formula & space group & case & method & remark & result & experiment \\
\hline
potassium manganate(VII) & Pnma & electron carriers & HSE06 + spin-orbit coupling & The electrons are so heavy that they may hop rather than move in bands, which the calculation assumes & S at carrier concentration 1e+18 cm⁻³ and T = 900 K -851 uV/K; S at carrier concentration 1e+19 cm⁻³ and T = 900 K -652 uV/K; S at carrier concentration 1e+20 cm⁻³ and T = 900 K -454 uV/K; S at carrier concentration 1e+21 cm⁻³ and T = 900 K -255 uV/K & - \\
MgWRh$_{2}$ & P4/mmm, no. 123 & Ta replacing W, 1 in 8 & PET-MAD-S 1.6 (machine-learned potential) & - & substitution energy -1.30 eV & - \\
Ni2CrTe3 & P21/m & - & r²SCAN+rVV10 & - & theoretical isolated monolayer bandgap 0.00 eV & - \\
Ba(OH)I & Pnma & - & r²SCAN+rVV10 and r²SCAN & - & ν of the strongest IR band 493 cm⁻¹; IR intensity of the most intense mode 345 km/mol; ΣI_IR 1192 km/mol; largest ω$_{LO}$ among the polar modes 3762 cm⁻¹ & - \\
MnCo3Pt2Ni2 & P-4m2 & - & DFT (LDA) & without LO-TO splitting & highest-frequency Γ mode without LO–TO splitting 261 cm⁻¹ & - \\
ordered YGa$_{2}$Sc$_{0.5}$Al$_{0.5}$N$_{4}$ & Amm2, no. 38 & -2% uniaxial strain along [001] & hybrid DFT (HSE06) & - & theoretical energy band gap 2.67 eV & - \\
CaPbCdF6 & P3m1 & - & r²SCAN+rVV10 & - & formation energy -3.11 eV per atom & - \\
Cu2Sb & P4/nmm & - & r²SCAN+D4 & - & lattice parameter along the a axis 3.974 Å; unit cell dimension c 6.036 Å & a = 3.99, c = 6.09 Å (Cu2Sb type) \\
Ce4FeO10 & P2/c & - & r²SCAN+U & - & electron DOS effective mass 2.2 m0; effective density of states for electrons at T = 300 K 8.3e+19 per cm³; energy of the next same-spin conduction band above the lowest conduction band 0.29 eV; effective mass of holes 3.5 m0; hole density-of-states effective mass 9.0 m0; valence band effective density of states N$_{v}$ at 300 K 6.8e+20 per cm³ & - \\
PdClF$_{3}$ & P1, no. 1 & - & hybrid DFT (HSE06) & - & theoretical minimum direct band gap 0.62 eV & - \\
CuAu$_{2}$F$_{8}$ & P$\bar{1}$, no. 2 & - & r²SCAN+rVV10 & - & area-normalized exfoliation energy 25.6 meV/Å²; E$_{exf}$ 66 meV per atom; monolayer E$_{vac}$ − E$_{VBM}$ 7.66 eV & - \\
Y$_{3}$Ag$_{2}$Al$_{3}$ & Cmcm, no. 63 & - & DFT (r2SCAN) & - & width of the photon-energy range with hyperbolic dispersion 0.00 eV; avg. Im ε$_{inter}$ for λ from 800 to 2500 nm 41 & - \\
Ti$_{3}$Ru$_{4}$In & R$\bar{3}$m, no. 166 & - & DFT (r2SCAN) & - & mean atomic volume 14.9 Å³/atom & - \\
Ta$_{2}$Ru$_{3}$Si$_{2}$ & R3m, no. 160 & - & DFT (r2SCAN) & - & C$_{11}$ 414 GPa; C$_{12}$ 171 GPa; C$_{13}$ 171 GPa; C$_{33}$ 387 GPa; C$_{44}$ 101 GPa; C$_{14}$ -3.2 GPa & - \\
amorphous 58.7Al$_{2}$O$_{3}$·41.3HfO$_{2}$ & - & - & r²SCAN+rVV10 & a learned potential made the glass & electronic contribution to the dielectric constant 3.30; total static dielectric constant 11.4 & - \\
Na$_{2}$SrPbCl$_{6}$ & R3, no. 146 & +3.38% shear strain between [11-20] and [1-100] & DD-RSH-CAM+SOC & - & theoretical lowest direct band-gap energy E$_{dir}$ 6.351 eV & - \\
TlMnNbTe$_{3}$ & P2$_{1}$/m, no. 11 & - & r²SCAN+rVV10 & - & net magnetization 0.00 Bohr magnetons per atom & - \\
wurtzite indium monoarsenide & P6$_{3}$mc, no. 186 & -1.6% uniaxial strain along [0001] & DFT (r2SCAN) & - & lattice parameter along the a axis 4.326 Å; unit cell dimension c 6.970 Å; density ρ 5.580 g/cm^3; average nearest-neighbor distance ⟨d$_{NN}$⟩ 2.632 Å; minimum distance from As to its nearest neighbors 2.632 Å; longest As–neighbour distance in the first coordination sphere 2.639 Å & unstrained InAs (F-43m): density 5.66 g/cm³ (given as specific gravity); unstrained InAs (wurtzite, P63mc): a = 4.274 Å \\
ScZr2N3 & Immm & - & DFT (r2SCAN) & - & Sc 3d PDOS per atom integrated over occupied states 1.5; mean energy of the filled scandium 3d states measured from the Fermi level -4.14 eV; Zr 4d PDOS per atom integrated over occupied states 2.4; mean energy of the filled zirconium 4d states measured from the Fermi level -4.31 eV; N 2p PDOS per atom integrated over occupied states 4.2; mean energy of the filled nitrogen 2p states measured from the Fermi level -4.94 eV & - \\
Sr$_{3}$Ca$_{2}$Ag$_{4}$ & C2/m, no. 12 & - & DFT (r2SCAN) & - & volume-normalised absorption cross-section of a small spherical particle in water over 400–700 nm 55 μm²/μm³; volume-normalised absorption cross-section of a small spherical particle in water over 700–1350 nm 5.5 μm²/μm³ & - \\
MnFeI$_{4}$ & P$\bar{4}$2c, no. 112 & - & r²SCAN+U+rVV10 & - & Mn 3d PDOS per atom integrated over occupied states 5.2; manganese 3d band centre (filled states only, valence band top at zero) -3.90 eV; Fe 3d PDOS per atom integrated over occupied states 6.3; iron 3d band centre (filled states only, valence band top at zero) -4.19 eV; I 5p PDOS per atom integrated over occupied states 5.5; iodine 5p band centre (filled states only, valence band top at zero) -1.88 eV & - \\
Ba$_{2}$Zr$_{6}$BBr$_{17}$ & I4/m, no. 87 & - & r²SCAN+rVV10 & - & electron DOS effective mass 3.1 m0; effective density of states for electrons at T = 300 K 1.4e+20 per cm³; gap to the next-higher conduction band 0.88 eV; effective mass of holes 2.5 m0; hole density-of-states effective mass 12 m0; valence band effective density of states N$_{v}$ at 300 K 1e+21 per cm³ & - \\
ZrSe & P4/nmm, no. 129 & - & PET-OMat-S (machine-learned potential) & - & lowest zone-centre optic mode frequency (negative when imaginary) 77.30 cm⁻¹ & - \\
LaY4Se5 & C2/m & - & DFT (r2SCAN) & - & imaginary dielectric function ε$_{2}$ (interband only) at 0.5 eV 32; imaginary dielectric function ε$_{2}$ (interband only) at 0.75 eV 8.9; imaginary dielectric function ε$_{2}$ (interband only) at 1 eV 4.4; imaginary dielectric function ε$_{2}$ (interband only) at 1.25 eV 3.0; imaginary dielectric function ε$_{2}$ (interband only) at 1.5 eV 2.4; imaginary dielectric function ε$_{2}$ (interband only) at 2 eV 2.4 & - \\
YCu$_{2}$GaAl & Imm2, no. 44 & - & DFT (r2SCAN) & - & average Bader volume per Y atom 15.8 Å3; average Bader volume per Cu atom 18.3 Å3; average Bader volume per Ga atom 22.1 Å3; average Bader volume per Al atom 10.4 Å3 & - \\
LiO2 & Pbca & - & DFT (r2SCAN) & - & mean vibrational frequency 356 cm⁻¹; Debye temperature Θ$_{D}$ based on the mean phonon frequency ⟨ω⟩ 683 K; max. phononic bandgap width 699 cm⁻¹; ZPE 66.2 meV per atom; constant-volume specific heat (Cv, 298 K) 1.51 J/g·K & - \\
C$_{6}$H$_{3}$O$_{3}$NI$_{2}$ & P$\bar{1}$, no. 2 & - & r²SCAN+rVV10 & - & mean atomic volume 14.1 Å³/atom & volume 14.42 Å³/atom (120 K, diffraction) \\
ordered Mn$_{3}$Ga$_{0.5}$Al$_{0.5}$ & P4/mmm, no. 123 & - & DFT (r2SCAN) & - & net magnetization 0.00 Bohr magnetons per atom & - \\
YRh & P6$_{3}$/mmc, no. 194 & - & DFT (LDA) & - & lowest zone-centre optic mode frequency (negative when imaginary) 122.5 cm⁻¹ & - \\
La$_{4}$Ga$_{2}$O$_{9}$ cuspidine & - & (0 1 1) face, O-terminated, with O and 2 Ga beneath & DFT (r2SCAN) & - & height of occupied surface states above the valence-band maximum (VBM) 0.82 eV; depth of empty surface states below the conduction band minimum 0.86 eV; direction-averaged surface stress (tensile positive) 0.4 N/m & - \\
Ir(001) deposited on B-type pentoxide-structured Ta$_{2}$O$_{5}$(100) & - & - & r²SCAN+rVV10 & this method failed a lab check: a work of adhesion's change between two substrates & interfacial work of separation 1.68 J/m2; work of adhesion (lesser of the work of separation and twice the metal surface energy) 1.68 J/m2; contact angle θ 122 degrees & - \\
HfRhSn & P$\bar{6}$2c, no. 190 & - & DFT (r2SCAN) & - & volume-normalised absorption cross-section of a small spherical particle in water over 400–700 nm 10 μm²/μm³; volume-normalised absorption cross-section of a small spherical particle in water over 700–1350 nm 3.2 μm²/μm³ & - \\